First-principles data

Nb₂Si (space group I4/mcm) was studied in r2SCAN meta-GGA (remark: metallic, and in good metals electrons carry most of the heat), where its electronic thermal conductivity by Wiedemann Franz at 300 K equals 17 W/(m K), its bulk over shear modulus equals 1.86, its longitudinal sound speed equals 6.88 km/s, its transverse sound speed equals 3.85 km/s, its mean sound speed equals 4.28 km/s, its Debye temperature equals 503 K and its minimum lattice thermal conductivity equals 1.3 W/(m K).
CaIrSi3 (space group I4mm) was studied in r2SCAN meta-GGA (remark: metallic, and in good metals electrons carry most of the heat), where its electronic thermal conductivity by Wiedemann Franz at 300 K equals 22 W/(m K), its bulk over shear modulus equals 2.51, its longitudinal sound speed equals 5.47 km/s, its transverse sound speed equals 2.79 km/s, its mean sound speed equals 3.12 km/s, its Debye temperature equals 360 K and its minimum lattice thermal conductivity equals 0.92 W/(m K). As measured, CaIrSi3 (I4mm) has a Debye temperature of 314 K (noncentrosymmetric tetragonal, CeIrSi3 structure type, single crystal, calorimetric, specific heat).
La₂Al₇ (space group P3̄m1) was studied in r2SCAN meta-GGA (remark: metallic, and in good metals electrons carry most of the heat), where its electronic thermal conductivity by Wiedemann Franz at 300 K equals 27 W/(m K), its bulk over shear modulus equals 1.53, its longitudinal sound speed equals 5.79 km/s, its transverse sound speed equals 3.43 km/s, its mean sound speed equals 3.80 km/s, its Debye temperature equals 408 K and its minimum lattice thermal conductivity equals 0.92 W/(m K).
BaAl₂Si₂ (space group I4/mmm) was studied in r2SCAN meta-GGA (remark: metallic, and in good metals electrons carry most of the heat), where its electronic thermal conductivity by Wiedemann Franz at 300 K equals 21 W/(m K), its bulk over shear modulus equals 2.01, its longitudinal sound speed equals 4.80 km/s, its transverse sound speed equals 2.62 km/s, its mean sound speed equals 2.92 km/s, its Debye temperature equals 306 K and its minimum lattice thermal conductivity equals 0.69 W/(m K).
LaRh₂GaGe (space group I4mm) was studied in r2SCAN meta-GGA (remark: metallic, and in good metals electrons carry most of the heat), where its electronic thermal conductivity by Wiedemann Franz at 300 K equals 28 W/(m K), its bulk over shear modulus equals 1.89, its longitudinal sound speed equals 4.86 km/s, its transverse sound speed equals 2.71 km/s, its mean sound speed equals 3.01 km/s, its Debye temperature equals 337 K and its minimum lattice thermal conductivity equals 0.81 W/(m K).
Within r2SCAN meta-GGA, BaIr2BAs (space group I4mm) (remark: metallic, and in good metals electrons carry most of the heat) is found to have an electronic thermal conductivity by Wiedemann Franz at 300 K (PBEsol) of 19 W/(m K), a bulk over shear modulus of 1.69, a longitudinal sound speed of 4.19 km/s, a transverse sound speed of 2.41 km/s, a mean sound speed of 2.67 km/s, a Debye temperature of 296 K and a minimum lattice thermal conductivity of 0.69 W/(m K).
VIr₇ (space group Fm3̄m) was studied in r2SCAN meta-GGA (remark: metallic, and in good metals electrons carry most of the heat), where its electronic thermal conductivity by Wiedemann Franz at 300 K equals 81 W/(m K), its bulk over shear modulus equals 1.49, its longitudinal sound speed equals 5.72 km/s, its transverse sound speed equals 3.40 km/s, its mean sound speed equals 3.77 km/s, its Debye temperature equals 465 K and its minimum lattice thermal conductivity equals 1.2 W/(m K).
Within r2SCAN meta-GGA, TaPd6Al (space group P4/mmm) (remark: metallic, and in good metals electrons carry most of the heat) is found to have an electronic thermal conductivity by Wiedemann Franz at 300 K (PBEsol) of 46 W/(m K), a bulk over shear modulus of 2.18, a longitudinal sound speed of 5.25 km/s, a transverse sound speed of 2.80 km/s, a mean sound speed of 3.13 km/s, a Debye temperature of 379 K and a minimum lattice thermal conductivity of 1.0 W/(m K).
Within r2SCAN meta-GGA, SrCaCuGa (space group Amm2) (remark: metallic, and in good metals electrons carry most of the heat) is found to have an electronic thermal conductivity by Wiedemann Franz at 300 K of 22 W/(m K), a bulk over shear modulus of 2.44, a longitudinal sound speed of 3.74 km/s, a transverse sound speed of 1.93 km/s, a mean sound speed of 2.16 km/s, a Debye temperature of 213 K and a minimum lattice thermal conductivity of 0.46 W/(m K).
L21 YCu₂In was studied in r2SCAN meta-GGA (remark: metallic, and in good metals electrons carry most of the heat), where its electronic thermal conductivity by Wiedemann Franz at 300 K equals 43 W/(m K), its bulk over shear modulus equals 2.24, its longitudinal sound speed equals 4.43 km/s, its transverse sound speed equals 2.35 km/s, its mean sound speed equals 2.62 km/s, its Debye temperature equals 298 K and its minimum lattice thermal conductivity equals 0.74 W/(m K).
Within r2SCAN meta-GGA, NiRhSi₄ (space group R3̄m) (remark: metallic, and in good metals electrons carry most of the heat) is found to have an electronic thermal conductivity by Wiedemann Franz at 300 K of 54 W/(m K), a bulk over shear modulus of 3.36, a longitudinal sound speed of 6.65 km/s, a transverse sound speed of 3.07 km/s, a mean sound speed of 3.46 km/s, a Debye temperature of 428 K and a minimum lattice thermal conductivity of 1.2 W/(m K).
Within r2SCAN meta-GGA, Ti₃VC₂P₂ (space group P3m1) (remark: metallic, and in good metals electrons carry most of the heat) is found to have an electronic thermal conductivity by Wiedemann Franz at 300 K of 17 W/(m K), a bulk over shear modulus of 1.47, a longitudinal sound speed of 9.03 km/s, a transverse sound speed of 5.40 km/s, a mean sound speed of 5.97 km/s, a Debye temperature of 773 K and a minimum lattice thermal conductivity of 2.1 W/(m K).
Within r2SCAN meta-GGA, cubic PdSe₂ (remark: metallic, and in good metals electrons carry most of the heat) is found to have an electronic thermal conductivity by Wiedemann Franz at 300 K of 10 W/(m K), a bulk over shear modulus of 6.65, a longitudinal sound speed of 3.89 km/s, a transverse sound speed of 1.38 km/s, a mean sound speed of 1.56 km/s, a Debye temperature of 171 K and a minimum lattice thermal conductivity of 0.50 W/(m K).
Within r2SCAN meta-GGA, LaRuC2 (space group Amm2) (remark: metallic, and in good metals electrons carry most of the heat) is found to have an electronic thermal conductivity by Wiedemann Franz at 300 K of 11 W/(m K), a bulk over shear modulus of 3.36, a longitudinal sound speed of 5.49 km/s, a transverse sound speed of 2.54 km/s, a mean sound speed of 2.86 km/s, a Debye temperature of 343 K and a minimum lattice thermal conductivity of 0.96 W/(m K).
Within r2SCAN meta-GGA, MgAlB₄ (space group P6/mmm) (remark: metallic, and in good metals electrons carry most of the heat) is found to have an electronic thermal conductivity by Wiedemann Franz at 300 K of 200 W/(m K), a bulk over shear modulus of 1.25, a longitudinal sound speed of 11.2 km/s, a transverse sound speed of 6.96 km/s, a mean sound speed of 7.68 km/s, a Debye temperature of 1103 K and a minimum lattice thermal conductivity of 3.3 W/(m K).
V2AlC MAX phase (space group P63/mmc) (at 300 K) was studied in r2SCAN meta-GGA (remark: metallic, and in good metals electrons carry most of the heat; the lattice part leaves out scattering by electrons, so may be too high), where its electronic thermal conductivity by Wiedemann Franz at 300 K equals 40 W/(m K), its lattice thermal conductivity equals 84 W/(m K), its isotopically pure lattice thermal conductivity equals 84 W/(m K), its lattice thermal conductivity in 100 nm grains equals 43 W/(m K), its lattice thermal diffusivity equals 32 mm²/s, its isochoric heat capacity equals 2.65 MJ/(m³ K) and its heat capacity weighted anharmonic linewidth percent of frequency equals 0.25. Measurements on it find a thermal conductivity of 48 W/(m K) (298 K).
ScPdSi (space group P-62m) was studied in r2SCAN meta-GGA (remark: metallic, and in good metals electrons carry most of the heat), where its electronic thermal conductivity by Wiedemann Franz at 300 K equals 20 W/(m K), its bulk over shear modulus equals 1.96, its longitudinal sound speed equals 6.24 km/s, its transverse sound speed equals 3.44 km/s, its mean sound speed equals 3.83 km/s, its Debye temperature equals 450 K and its minimum lattice thermal conductivity equals 1.1 W/(m K). As measured, ScPdSi (orthorhombic TiNiSi type, Pnma) has a Debye temperature of 354 K (calorimetric, heat capacity).
TiAuIn₂ (space group P4/mmm) was studied in r2SCAN meta-GGA (remark: metallic, and in good metals electrons carry most of the heat), where its electronic thermal conductivity by Wiedemann Franz at 300 K equals 31 W/(m K), its bulk over shear modulus equals 2.32, its longitudinal sound speed equals 3.86 km/s, its transverse sound speed equals 2.02 km/s, its mean sound speed equals 2.26 km/s, its Debye temperature equals 251 K and its minimum lattice thermal conductivity equals 0.61 W/(m K).
Within r2SCAN meta-GGA, YTiPt₆ (space group P4/mmm) (remark: metallic, and in good metals electrons carry most of the heat) is found to have an electronic thermal conductivity by Wiedemann Franz at 300 K of 44 W/(m K), a bulk over shear modulus of 2.37, a longitudinal sound speed of 4.48 km/s, a transverse sound speed of 2.33 km/s, a mean sound speed of 2.60 km/s, a Debye temperature of 307 K and a minimum lattice thermal conductivity of 0.80 W/(m K).
Within r2SCAN meta-GGA, TaNb₄C₄ (space group I4/m) (remark: metallic, and in good metals electrons carry most of the heat) is found to have an electronic thermal conductivity by Wiedemann Franz at 300 K of 21 W/(m K), a bulk over shear modulus of 1.57, a longitudinal sound speed of 7.33 km/s, a transverse sound speed of 4.30 km/s, a mean sound speed of 4.77 km/s, a Debye temperature of 615 K and a minimum lattice thermal conductivity of 1.7 W/(m K).
Within r2SCAN meta-GGA, Zr₂PdPtAl₂ (space group P6̄m2) (remark: metallic, and in good metals electrons carry most of the heat) is found to have an electronic thermal conductivity by Wiedemann Franz at 300 K (PBEsol) of 18 W/(m K), a bulk over shear modulus of 2.96, a longitudinal sound speed of 4.90 km/s, a transverse sound speed of 2.36 km/s, a mean sound speed of 2.66 km/s, a Debye temperature of 306 K and a minimum lattice thermal conductivity of 0.80 W/(m K).
Within r2SCAN+rVV10, TaNi2Te2 (space group Pnma) (remark: metallic, and in good metals electrons carry most of the heat) is found to have an electronic thermal conductivity by Wiedemann Franz at 300 K (r2SCAN) of 12 W/(m K), a bulk over shear modulus of 1.92, a longitudinal sound speed of 3.14 km/s, a transverse sound speed of 1.74 km/s, a mean sound speed of 1.94 km/s, a Debye temperature of 213 K and a minimum lattice thermal conductivity of 0.50 W/(m K).
Within r2SCAN meta-GGA, YNiCuZn (space group R3m) (remark: metallic, and in good metals electrons carry most of the heat) is found to have an electronic thermal conductivity by Wiedemann Franz at 300 K of 50 W/(m K), a bulk over shear modulus of 2.49, a longitudinal sound speed of 4.55 km/s, a transverse sound speed of 2.33 km/s, a mean sound speed of 2.61 km/s, a Debye temperature of 303 K and a minimum lattice thermal conductivity of 0.78 W/(m K).
Within r2SCAN meta-GGA, La2MgInN (space group P4/mmm) (remark: metallic, and in good metals electrons carry most of the heat) is found to have an electronic thermal conductivity by Wiedemann Franz at 300 K (PBEsol) of 16 W/(m K), a bulk over shear modulus of 1.58, a longitudinal sound speed of 4.69 km/s, a transverse sound speed of 2.75 km/s, a mean sound speed of 3.05 km/s, a Debye temperature of 314 K and a minimum lattice thermal conductivity of 0.68 W/(m K).
SrCuZnGe₂ (space group I4̄m2) was studied in r2SCAN meta-GGA (remark: metallic, and in good metals electrons carry most of the heat), where its electronic thermal conductivity by Wiedemann Franz at 300 K equals 49 W/(m K), its bulk over shear modulus equals 1.50, its longitudinal sound speed equals 4.68 km/s, its transverse sound speed equals 2.78 km/s, its mean sound speed equals 3.08 km/s, its Debye temperature equals 342 K and its minimum lattice thermal conductivity equals 0.80 W/(m K).
Within r2SCAN meta-GGA, CoSn-type NiIn (remark: metallic, and in good metals electrons carry most of the heat) is found to have an electronic thermal conductivity by Wiedemann Franz at 300 K of 89 W/(m K), a bulk over shear modulus of 2.01, a longitudinal sound speed of 4.81 km/s, a transverse sound speed of 2.63 km/s, a mean sound speed of 2.93 km/s, a Debye temperature of 339 K and a minimum lattice thermal conductivity of 0.85 W/(m K).
Ir₂TaGa (space group P4/mmm) was studied in r2SCAN meta-GGA (remark: metallic, and in good metals electrons carry most of the heat), where its electronic thermal conductivity by Wiedemann Franz at 300 K (PBEsol) equals 89 W/(m K), its bulk over shear modulus equals 2.14, its longitudinal sound speed equals 5.00 km/s, its transverse sound speed equals 2.68 km/s, its mean sound speed equals 3.00 km/s, its Debye temperature equals 363 K and its minimum lattice thermal conductivity equals 0.96 W/(m K).
Within r2SCAN meta-GGA, YTiAl₄ (space group F4̄3m) (remark: metallic, and in good metals electrons carry most of the heat) is found to have an electronic thermal conductivity by Wiedemann Franz at 300 K of 42 W/(m K), a bulk over shear modulus of 1.39, a longitudinal sound speed of 7.12 km/s, a transverse sound speed of 4.32 km/s, a mean sound speed of 4.77 km/s, a Debye temperature of 540 K and a minimum lattice thermal conductivity of 1.3 W/(m K).
Within r2SCAN+rVV10, Pt₂Te₃ (space group R3̄m) (remark: metallic, and in good metals electrons carry most of the heat) is found to have an electronic thermal conductivity by Wiedemann Franz at 300 K (r2SCAN) of 27 W/(m K), a bulk over shear modulus of 1.75, a longitudinal sound speed of 3.22 km/s, a transverse sound speed of 1.84 km/s, a mean sound speed of 2.04 km/s, a Debye temperature of 211 K and a minimum lattice thermal conductivity of 0.46 W/(m K).
Within r2SCAN meta-GGA, MgAl₅ (space group P1) (remark: metallic, and in good metals electrons carry most of the heat) is found to have an electronic thermal conductivity by Wiedemann Franz at 300 K (PBEsol) of 150 W/(m K), a bulk over shear modulus of 2.85, a longitudinal sound speed of 6.51 km/s, a transverse sound speed of 3.18 km/s, a mean sound speed of 3.58 km/s, a Debye temperature of 415 K and a minimum lattice thermal conductivity of 1.1 W/(m K).
NiAs-type MnBi was studied in r2SCAN meta-GGA (remark: metallic, and in good metals electrons carry most of the heat), where its electronic thermal conductivity by Wiedemann Franz at 300 K (PBEsol) equals 49 W/(m K), its bulk over shear modulus equals 1.89, its longitudinal sound speed equals 3.05 km/s, its transverse sound speed equals 1.70 km/s, its mean sound speed equals 1.89 km/s, its Debye temperature equals 195 K and its minimum lattice thermal conductivity equals 0.43 W/(m K). In the lab, MnBi (P63/mmc) shows a Debye temperature of 145 K (low-temperature phase (LTP), calorimetric, approximate, from 1.2-10 K heat capacity).
La4Pd12Cu (space group Im-3m) was studied in r2SCAN meta-GGA (remark: metallic, and in good metals electrons carry most of the heat), where its electronic thermal conductivity by Wiedemann Franz at 300 K equals 70 W/(m K), its bulk over shear modulus equals 3.65, its longitudinal sound speed equals 4.06 km/s, its transverse sound speed equals 1.82 km/s, its mean sound speed equals 2.05 km/s, its Debye temperature equals 231 K and its minimum lattice thermal conductivity equals 0.61 W/(m K).